Table 2. Ionization energy of some elements
Element	IE (kJ/mol)
radon	1037
yttrium	600
neon	2081
nickel	737